DFT results

Within r²SCAN, orthorhombic Sr4Al3Ge (space group Pmm2, #25) is found to have a second-order elastic constant C44 of 21.2 GPa, a second-order elastic constant C55 of 22.8 GPa and a second-order elastic constant C66 of 29.9 GPa.
Within HSE03, orthorhombic Fe5Ni6Al (space group Immm, #71) is found to have a density of electronic states g(E) within roughly 0.4 eV on either side of the Fermi level of 0.322 states/eV per atom, a spin polarization near the Fermi level of -31.69 % and a highest spin magnetic moment among all atomic sites of 3.332 μB.
Within r²SCAN, orthorhombic SrBiO2Cl (space group Cmcm, #63) is found to have a ⟨V_Bader⟩(Sr) of 18.1 Å³, a ⟨V_Bader⟩(Bi) of 21.3 Å³, a ⟨V_Bader⟩(O) of 14.5 Å³ and a ⟨V_Bader⟩(Cl) of 32.0 Å³.
A Cr atom occupying a Ca lattice site in cubic Ca2Ge (space group Fm-3m, #225) (in the growth limit that most favours this defect) was studied in r2SCAN with HSE06 band edges, where its formation energy ΔEf with the Fermi level at the center of the bandgap equals 1.77 eV.
A Nb atom occupying a Zr lattice site in tetragonal ordered Zr0.75Ti0.25O2 (space group I-42m, #121) (4d site at (0, 0.5, 0.25)) was studied in r2SCAN with HSE06 band edges (remark: further charges may be stable), where its zero-phonon transition energy for hole capture by the q = 0 defect equals 3.94 eV, its lattice reorganization energy λ (h⁺ capture, initial q = 0) equals 0.87 eV, its mean phonon energy Eph for capture of a hole by the 0 charge state equals 83 meV and its emission peak energy for radiative hole capture in charge state 0 equals 3.07 eV.
Within r2SCAN+rVV10, trigonal Cs2GdHoSe4 (space group P-3m1, #164) is found to have a hole effective mass in the ab plane of 0.65 m_e.
Within r²SCAN, tetragonal Ir2VGa (space group P4/mmm, #123) is found to have an electric field gradient Vzz at V of 0.79 ×10²¹ V/m², a V quadrupolar asymmetry parameter ηQ of 0.34, an absolute value of eQV_zz/h at the vanadium nucleus of 0.998 MHz, a highest ν_NQR(V) of 0.211 MHz, an electric field gradient Vzz at Ga of -2.88 ×10²¹ V/m² and a Ga quadrupolar asymmetry parameter ηQ of 0.02.
Electrons in the conduction band of tetragonal SrCaMo2O8 (space group I-4m2, #119) was studied in r2SCAN + spin-orbit coupling, where its Seebeck coefficient S at T = 900 K and doping concentration 1e+18 cm⁻³ equals -666 uV/K, its Seebeck coefficient S at T = 900 K and doping concentration 1e+19 cm⁻³ equals -468 uV/K, its Seebeck coefficient S at T = 900 K and doping concentration 1e+20 cm⁻³ equals -274 uV/K and its Seebeck coefficient S at T = 900 K and doping concentration 1e+21 cm⁻³ equals -103 uV/K.
Within r²SCAN, cubic RhPtZn2 (space group Fm-3m, #225) is found to have an interband imaginary permittivity ε″ at 3 eV of 13 and an interband imaginary permittivity ε″ at 5 eV of 4.6.
Within r2SCAN+rVV10, rhombohedral LiTlPb2Br6 (space group R3, #146) is found to have a splitting of the top two valence bands of 0.29 eV.
monoclinic K3La(PO4)2 (space group P2_1/m, #11) was studied in r²SCAN, where its band gap pressure coefficient equals 54.5 meV/GPa, its computed bandgap volume deformation potential αV equals -2.98 eV, its computed direct band gap deformation potential ∂Eg,dir/∂ln V equals -3.08 eV and its bulk modulus (K) equals 54.7 GPa.
Within LDA, cubic Rb2LiNiF6 (space group Fm-3m, #225) (ferromagnetically ordered) is found to have a total magnetic moment per atom of 0.10 μB/atom.
Within r2SCAN + spin-orbit coupling, p-type conduction in sodalite-type Li4Be3(PO4)3Cl (remark: The holes are so heavy that they may hop rather than move in bands, which the calculation assumes) is found to have a Seebeck coefficient S at T = 600 K and doping concentration 1e+18 cm⁻³ of 880 uV/K, a Seebeck coefficient S at T = 600 K and doping concentration 1e+19 cm⁻³ of 682 uV/K, a Seebeck coefficient S at T = 600 K and doping concentration 1e+20 cm⁻³ of 484 uV/K and a Seebeck coefficient S at T = 600 K and doping concentration 1e+21 cm⁻³ of 284 uV/K.
Within HSE, the (001) facet of tetragonal HfNbAg (space group P4/nmm, #129) (9.6 Å thick layer) is found to have a density of electronic states g(E) within roughly 0.2 eV on either side of the Fermi level of 1.179 states/eV per atom.
Within r2SCAN+rVV10, PbAcO2I (space group P21/m) is found to have an E_form of -2.33 eV per atom.
tetragonal Ti5NbZn2 (space group I4/mmm, #139) was studied in r²SCAN, where its worst-axis ρ0λ equals 22.7 ×10⁻¹⁶ Ω m² and its spin polarization of the current equals 9 %.
Within LC-ωPBE, RbKNaSb (space group P63mc) is found to have a computed E_gap of 4.79 eV.
Within r²SCAN, La2MnGa10 (space group I4/mmm) is found to have a volume magnetization μ0M of 0.13 T and a Fermi-level spin polarization of -36 %.
A Sn atom occupying a Bi lattice site in rhombohedral CsNaTlBi (space group R3m, #160) (1 in every 8 substituted) was studied in HSE, where its substitution energy E_sub equals 1.11 eV.
Within r²SCAN, tetragonal Ra2ScO3F (space group I4mm, #107) (evaluated at temperature T = 600 K) is found to have a lattice thermal conductivity κL of 2.2 W/m·K, a monoisotopic lattice thermal conductivity of 2.2 W/m·K, a lattice thermal conductivity of a polycrystal with 100 nm grains of 1.7 W/m·K, a lattice thermal diffusivity of 0.98 mm²/s, a ρc_v of 2.26 MJ/(m³ K) and a heat-capacity-weighted anharmonic phonon linewidth as a percentage of frequency of 7.1.
Within r2SCAN+rVV10, antifluorite Ir2P(110)/cubic ZnS(110) (remark: this method failed a lab check: work of separation) is found to have a work per unit area to separate the interface into two free surfaces of 1.63 J m⁻².
Within r2SCAN+rVV10, orthorhombic RbZnCl3 (space group Cmc2_1, #36) is found to have a formation energy relative to the convex hull of 5 meV per atom, a cohesive energy (E_coh) of 3.11 eV per atom and a volumetric mass density of 3.12 g cm⁻³.
rhombohedral Ru(CO)3(BF4)2·3H2O (space group R-3, #148) was studied in r2SCAN+rVV10, where its formation energy relative to the convex hull equals 15 meV per atom, its cohesive energy (E_coh) equals 4.91 eV per atom and its volumetric mass density equals 2.54 g cm⁻³.
Experimentally, Na6ZnS4 (P63mc) has a band gap of 3.47 eV (diffuse reflectance). hexagonal Na6ZnS4 (space group P6_3mc, #186) was studied in HSE, where its computed minimum direct band gap equals 3.24 eV and its computed energy gap including spin-orbit interaction equals 3.24 eV.